Simulation summary

LaBiMoO₆ (lanthanum bismuth molybdenum oxide) (Pcca) was studied in r2SCAN+U, where its theoretical band gap equals 2.8 eV.
CsAs3O4Cl2 (C2) was studied in r2SCANh, where its theoretical band gap equals 4.5 eV.
CaAgVO4 (Fdd2) was studied in r2SCAN+U, where its theoretical band gap equals 2.5 eV.
Within HSE03, Sc₂TaNbO₈ (scandium tantalum niobium oxide) (P1̄) (superlattice with a 2 + 2 repeat) is found to have a theoretical band gap of 5.2 eV.
Li2TlIn (Fm-3m) was studied in DFT (r2SCAN), where its theoretical band gap equals 0.0 eV.
Within DFT (PBEsol), MgNiB (magnesium nickel boride) (Pnma) is found to have a theoretical band gap of 0.0 eV.
Within DFT (PBEsol), Li₂InAlTe₄ (lithium indium aluminum telluride) (I4̄) is found to have a theoretical band gap of 1.8 eV.
Within hybrid DFT (HSE06), CsK₂P₁₁ (cesium potassium phosphide) (R32) is found to have a theoretical band gap of 2.7 eV.
Within DFT (PBE), Rh6Sn5B2 (P-62m) is found to have a theoretical band gap of 0.0 eV.
Within r2SCAN+rVV10, CaSnP₂S₆ (P2₁) is found to have a theoretical band gap of 2.4 eV.
2H-SrCoO₃ was studied in DFT (r2SCAN), where its theoretical band gap equals 0.0 eV.
KLuZrSe4 (P2/m) was studied in hybrid DFT (HSE06), where its theoretical band gap equals 1.7 eV.
Within DFT (LDA), hexagonal La2O3 (P-3m1) (+2% uniaxial strain along [0001]) is found to have a theoretical band gap of 3.7 eV. Measurements on unstrained La2O3 (P-3m1) find a band gap of 5.5 eV.
Within hybrid DFT (HSE06), CsAuCl₄ (cesium gold chloride) (C2/c) is found to have a theoretical band gap of 3.0 eV.
Mn₃O(CN₂)₂ (R3m) was studied in DFT (r2SCAN), where its theoretical band gap equals 1.3 eV.
Within hybrid DFT (HSE06), Li₅OBr₃ (Immm) is found to have a theoretical band gap of 5.8 eV.
half-Heusler TaRuSb was studied in WC, where its theoretical band gap equals 0.6 eV.
MgTiMo₂O₆ (magnesium titanium molybdenum oxide) (Imm2) was studied in r2SCAN+U, where its theoretical band gap equals 1.8 eV.
Cs₆AuO₂Cl (P6̄m2) was studied in hybrid DFT (HSE06), where its theoretical band gap equals 2.6 eV.
Within DFT (PBE), ZrTaCN (P3m1) is found to have a theoretical band gap of 0.0 eV.
Within hybrid DFT (HSE06), LuAlF₆ (lutetium aluminum fluoride) (P2₁/c) is found to have a theoretical band gap of 9.7 eV.
A nanosheet of HfPt₂SSe₅ was studied in HSE06@PBE, where its theoretical band gap equals 1.4 eV.
Within hybrid DFT (HSE06), YPaO₄ (yttrium protactinium oxide) (I4₁/amd) is found to have a theoretical band gap of 4.5 eV.
Within hybrid DFT (HSE06), Sr₂CoH₆I (R3̄m) is found to have a theoretical band gap of 4.5 eV.
Within HSE06+D3, GaS (R3m) is found to have a theoretical band gap of 2.2 eV. In the lab, GaS (3-layer polytype, R3m) shows a band gap of 2.53 eV (nanostructure, optical).
ZrSiC₂ (P6₃mc) was studied in DFT (r2SCAN), where its theoretical band gap equals 1.1 eV.
Cd2B5O9I·H2O (P1) was studied in DFT (r2SCAN), where its theoretical band gap equals 3.7 eV.
Within GFN1-xTB (tight binding), SiC (P3m1) (+0.75% (0001) biaxial strain) is found to have a theoretical band gap of 1.2 eV. In experiments on unstrained SiC (6H, P63mc), the band gap is 2.9 eV (298 K).
B3 BeSe was studied in GW (G0W0 from PBE), where its theoretical band gap equals 3.8 eV. In the lab, it shows a band gap of 4.0 eV.
rock-salt SrO (start: r²SCAN) was studied in GW (G0W0 from r2SCAN), where its theoretical band gap equals 5.6 eV. As measured, it has a band gap of 6.0 eV.
AlCrSbO6 (P-31c) was studied in DFT (PBE), where its theoretical band gap equals 0.0 eV.
gamma-Zn₃P₂O₈ (+2% uniaxial deformation along [010]) was studied in PBE+D3, where its theoretical band gap equals 3.8 eV.